First-principles data

With DFT-PBEsol, we obtain for breithauptite (NiSb) (P63/mmc) a bulk modulus K of 129 GPa.
With DFT (r2SCAN), we obtain for Cs₂PbHgF₆ (#225) a bulk modulus K of 53 GPa.
With DFT (r2SCAN), we obtain for TiRe₂Os (#216) (without spin polarization) a bulk modulus K of 313 GPa.
With DFT-PBEsol, we obtain for magnesium germanium nitride (#156) (+1.5% (0001) biaxial strain) a bulk modulus K of 124 GPa.
With DFT-PBEsol, we obtain for silver copper sulfide (#63) a bulk modulus K of 53 GPa.
With DFT-PBE, we obtain for ordered Na₀.₇₅Li₀.₂₅Br (#221) a bulk modulus K of 21 GPa.
Calculations on C11b Zr₂Pd with DFT (r2SCAN) yield a bulk modulus K of 130 GPa.
Calculations on antiperovskite Ti₃InC with DFT-PBEsol yield a bulk modulus K of 159 GPa.
Calculations on GaAl₂P₂As (#8) with PET-OMat-S (machine-learned potential) yield a bulk modulus K of 74 GPa.
With DFT (r2SCAN), we obtain for Hf₃Mo₂N₃ (#139) (without spin polarization) a bulk modulus K of 274 GPa.
Calculations on RbNbO₂ (#194) with r2SCAN+rVV10 yield a bulk modulus K of 154 GPa.
With DFT (r2SCAN), we obtain for PdAsS (#198) a bulk modulus K of 110 GPa.
Calculations on hexagonal close-packed yttrium with DFT-PBEsol yield a bulk modulus K of 42 GPa. As measured, it has a bulk modulus of 41.2 GPa (hexagonal).
With PET-OMAD-S (machine-learned potential), we obtain for HfIr3 (Pm-3m) a bulk modulus K of 273 GPa. In experiments on HfIr3 (Pm-3m), the bulk modulus is 279 GPa (powder, high-pressure X-ray diffraction).
With DFT-PBE, we obtain for rock-salt cadmium telluride a bulk modulus K of 47 GPa. As measured, it has a bulk modulus of 68.7 GPa (6-coordinate, high-pressure phase).
With DFT-PBE, we obtain for K₂TaWO₆ (#225) a bulk modulus K of 195 GPa.
With DFT (r2SCAN), we obtain for WNi₂Ir (#31) a bulk modulus K of 304 GPa.
Calculations on IrCuAl₂ (#123) with PET-OMat-S (machine-learned potential) yield a bulk modulus K of 159 GPa.
Calculations on Rb₄RaU₃O₁₂ (#38) (without spin polarization) with r2SCAN+rVV10 yield a bulk modulus K of 72 GPa.
Calculations on cubic cadmium sulfide (#216) (-3.6% (001) biaxial strain) with DFT-PBEsol yield a bulk modulus K of 67 GPa. Experiment gives unstrained CdS (P63mc) a bulk modulus of 60.7 GPa.
With AM05, we obtain for Ta3MoC4 (Pm-3m) a bulk modulus K of 350 GPa.
With PET-MAD-S 1.6 (machine-learned potential), we obtain for Nb2Mo (P-3m1) a bulk modulus K of 136 GPa.
With DFT-PBE, we obtain for Cr₃HC₂O₂ (#187) a bulk modulus K of 229 GPa.
Calculations on rock-salt strontium oxide with DFT-PBE yield a bulk modulus K of 85 GPa. When SrO (Fm-3m) is measured, the bulk modulus is 91.21 GPa (rock salt, single crystal, 298 K, adiabatic, ultrasonic pulse).
With DFT-PBEsol, we obtain for TaNbMoP3 (P3m1) a bulk modulus K of 216 GPa.
Calculations on Sr₂PdCu₃ (#191) with DFT (r2SCAN) yield a bulk modulus K of 56 GPa.
Calculations on Al8AsP7 (P3m1) with SevenNet-l3i5 (machine-learned potential) yield a bulk modulus K of 83 GPa.
Calculations on CaCN2 (R-3m) with DFT-PBEsol yield a bulk modulus K of 75 GPa.
With DFT-PBEsol, we obtain for antifluorite potassium selenide a bulk modulus K of 18 GPa.
With PET-OMAD-S (machine-learned potential), we obtain for CsCl-type RhIn a bulk modulus K of 157 GPa.
Calculations on rock-salt scandium nitride with DFT-PBEsol yield a bulk modulus K of 214 GPa. As measured, it has a bulk modulus of 221 GPa (powder, synchrotron XRD in a diamond anvil cell to 53.9 GPa).
Calculations on In2PSb (P3m1) with DFT-PBEsol yield a bulk modulus K of 51 GPa.